At the r²SCAN level, MgPt9V2 (P4/mmm) shows a magnetic moment of 0.00 μB per atom.
At the r2SCAN+SOC level, CdMg3SeTe3 (Amm2) shows a hole mass (harmonic mean over directions) of 0.427 m_e.
According to GGA-PBEsol, CuO4Re (I-4) (remark: without LO-TO splitting) has a highest zone-center phonon of 967 cm⁻¹. As measured, CuO4Re (I41cd) has a highest zone-centre phonon of 955 cm⁻¹ (295 K, Raman spectroscopy).
At the r2SCAN+rVV10 level, NaSe2Sm (R-3m) shows a nearest neighbours (Sm–Se) of 2.92 Å and a nearest neighbours (Na–Se) of 3.02 Å.
At the DD-RSH-CAM level, Li on Mg's site in Mg6GeO8 (Fm-3m) (remark: further charges may be stable) shows a transition level above valence band (0/-1) of 2.38 eV and a transition level below conduction band (0/-1) of 5.89 eV.
According to r²SCAN, a (121)-oriented surface of C13PSi12 (I-4) has a surface energy of 3.18 J/m².
At the r²SCAN level, CoRhSi (Cmcm) shows a field gradient Vzz (Co) of 1.81 ×10²¹ V/m², a field gradient's asymmetry (Co) of 0.05, a quadrupole coupling size (Co) of 18.3 MHz, a highest NQR line (Co) of 3.93 MHz, a field gradient Vzz (Rh) of -4.49 ×10²¹ V/m² and a field gradient's asymmetry (Rh) of 0.94.
At the r2SCAN+rVV10 level, CdH4Hg3 (Immm) shows a formation energy of 0.14 eV per atom.
According to r²SCAN, In3Ni12Ta (P4/mmm) has a net spin moment (with spin-orbit coupling) of 1.45 μB per formula unit.
At the r2SCAN+rVV10 level, a chemically disordered alloy of Pt(Te0.74S0.26)2 (P-3m1) shows a volume of 23.8 Å³ per atom.
According to r²SCAN, CeNaS4Si (P2_1/m) has an electrons per atom (filled shells, Ce 5d) of 1.7, an electrons per atom (filled shells, Ce 4f) of 1.2, a band centre from the valence band top (filled shells, Ce 4f) of -0.26 eV, an electrons per atom (filled shells, Si 3p) of 2.2, an electrons per atom (filled shells, S 3p) of 4.7 and a band centre from the valence band top (filled shells, S 3p) of -3.19 eV.
According to r2SCAN+rVV10, tetragonal Mo5Ge3 (101) with an orthorhombic Cu2GeTe3 (121) overlayer has a work of separation of 2.31 J/m², a shortest distance across of 2.59 Å and a contact potential of -0.01 eV.